DFT results

tetragonal FeRh5Zn4 [P4/mmm] by DFT-r2SCAN => formation energy -0.42 eV per atom
orthorhombic Mg3FeSi2O8 [Pmc2_1] by r²SCAN+U and HSE06 => stiffness coefficient c44 75.2 GPa, stiffness coefficient c55 52.5 GPa, stiffness coefficient c66 76.1 GPa
cubic Ag4(SO4)Te [P2_13] by DFT-r2SCAN => 1D u_rms(Ag) at 298 K 0.154 Å, 1D u_rms(Te) at 298 K 0.123 Å, 1D u_rms(S) at 298 K 0.113 Å, 1D u_rms(O) at 298 K 0.152 Å
monoclinic Ca6Ag3Zn [P2_1/m] by DFT-r2SCAN => average Bader charge of Ca 1.25 e, average Bader charge of Ag -1.92 e, average Bader charge of Zn -1.73 e
CuInZrSe3 [Cmcm], Zr on Cu's site by r²SCAN with HSE06 band edges (remark: further charges may be stable) => unpaired-electron count n_unp at a net charge of +3 0.00, unpaired-electron count n_unp at a net charge of +2 1, unpaired-electron count n_unp at a net charge of +1 0.00
triclinic C6H12MnN8O4 [P-1] by r²SCAN+rVV10 => modulus of rigidity 8.0 GPa, Young's modulus of elasticity 21.1 GPa, Poisson ratio 0.32, crystallographic density Dx 1.77 g/cm³, hydrostatic bulk modulus 19.5 GPa, universal anisotropy index A^U 2.2
triclinic C10H16ClN3O3 [P-1] by r²SCAN+rVV10 => Cl-site Vzz -3.02 ×10²¹ V/m², asymmetry parameter η of the Cl EFG tensor 0.93, magnitude of CQ(Cl) 5.96 MHz, position of the highest-frequency peak in the chlorine NQR spectrum 3.38 MHz
monoclinic Be4Si3CN8 [C2], ε_[001] = -1.2%, uniaxial by WC => theoretical bandgap 3.50 eV
rhombohedral KBSe2 [R-3c] by r²SCAN+rVV10 => energy above the convex hull 1 meV per atom, cohesive energy (E_coh) 3.91 eV per atom, crystallographic density Dx 3.15 g/cm³
tetragonal ZrRhCu2 [I4/mmm] by DFT-r2SCAN => plasma frequency ωp 4.7 eV, root-mean-square Fermi velocity 0.61 ×10⁶ m/s, logarithmic average phonon frequency ω_log 13 meV, Allen–Dynes root-mean-square phonon frequency ω2 17 meV, λ⟨ω²⟩ 71 meV², energy below which phonons contribute 50% of the EPC constant λ 14 meV
VGeO4 [I-4] by DFT-r2SCAN => net magnetic moment μ 0.17 μ_B/atom
gallium(III) nitride (GaN), manganese at an interstitial site (Mn_i), optimal growth conditions for forming the defect by r²SCAN with HSE06 band edges => formation energy in the +1 charge state with the Fermi level at the valence band maximum 3.56 eV, formation energy in the 0 charge state with the Fermi level at the valence band maximum 6.46 eV
monoclinic CsRb2TcCl8 [P2/m] by DFT-HSE06 => theoretical lowest direct bandgap 1.81 eV
orthorhombic aluminum molybdate, molybdenum-on-aluminum antisite (MoAl) by DFT-HSE06 => (+3/+2) CTL above the VBM 1.02 eV, (+3/+2) CTL below the CBM 4.26 eV, (+2/+1) CTL above the VBM 1.97 eV, (+2/+1) CTL below the CBM 3.31 eV, (+1/0) CTL above the VBM 2.91 eV, (+1/0) CTL below the CBM 2.37 eV
InTa4S8 [P63/mmc] by DFT-r2SCAN => plasma frequency 2.12 eV, vF,rms 3.34 ×10⁵ m/s, ρλ 37.3 ×10⁻¹⁶ Ω m², minimum plasma frequency 0.26 eV, ωp,max 2.59 eV, electrical resistivity times electron mean free path (ρ·λ) for transport along the best axis 25.0 ×10⁻¹⁶ Ω m²
orthorhombic Ba3ThSe7 [Imm2], conduction-band electrons by r²SCAN+SOC (remark: The undoped crystal's own electrons and holes change the coefficient by 10 μV/K or more up to 10¹⁸ per cm³ at 900 K, and the second set's often at heavier doping and lower temperature too. Those values hang on the gap, and on giving electrons and holes the same relaxation time. r2SCAN usually makes a gap too narrow. HSE06 gives these bands a gap of 1.72 eV) => thermoelectric power (TEP) at room temperature with doping of 1e+18 per cubic centimetre -532 uV/K, thermoelectric power (TEP) at room temperature with doping of 1e+19 per cubic centimetre -334 uV/K, thermoelectric power (TEP) at room temperature with doping of 1e+20 per cubic centimetre -142 uV/K, thermoelectric power (TEP) at room temperature with doping of 1e+21 per cubic centimetre -18 uV/K
monoclinic C10H11F4N3O6 [C2] by r²SCAN+rVV10 => m*h,b 4.2 mₑ
monoclinic CsZnCrSe3 [P2_1/m] by r²SCAN+rVV10 => net magnetic moment μ 0.50 μ_B/atom
orthorhombic SrPb3S4 [Cmmm] by r²SCAN shifted to the HSE06 gap+SOC => theoretical excess of the optical onset over the energy gap 0.23 eV, direct absorption edge (α = 10 μm⁻¹) 1.71 eV, direct contribution to the absorption coefficient at 589 nm 18 per μm, photovoltaic efficiency limit of a 0.5 μm film from direct optical transitions 13.8 %
rhombohedral TiTa3V2N6 [R32] by BEEF-vdW => formation energy -1.07 eV per atom
hexagonal HfTiAsP [P-6m2], silicon on the arsenic site (SiAs) (next to 6 Hf), 25% Si substitution by DFT-r2SCAN => electronic density of states near the Fermi level (within about 0.4 eV) 0.424 states/eV per atom
rock-salt strontium sulphide [Fm-3m] by DFT-HSE06 => theoretical lowest direct bandgap 3.99 eV, theoretical band gap in the presence of spin-orbit coupling 3.43 eV, crystallographic density Dx 3.61 g/cm³, energy relative to the most stable decomposition products -360 meV per atom; vs experimental value: smallest direct gap 4.83 eV (NaCl structure, 2 K, at X), band gap 4.1 eV, density 3.643 g/cm³
α-tellurium dioxide [P4_12_12], ε_[001] = +2%, uniaxial by DD-r²SCANH => theoretical Eg (direct) 4.845 eV; vs experimental value: unstrained TeO2 (alpha-TeO2 (paratellurite), P41212): smallest direct gap 3.79 eV (powder, diffuse reflectance spectroscopy)
monoclinic C3H7N3O5 [C2/c] by r²SCAN+rVV10 => V/N 8.4 Å³/atom; vs experimental value: volume 8.93 Å³/atom (150 K, diffraction)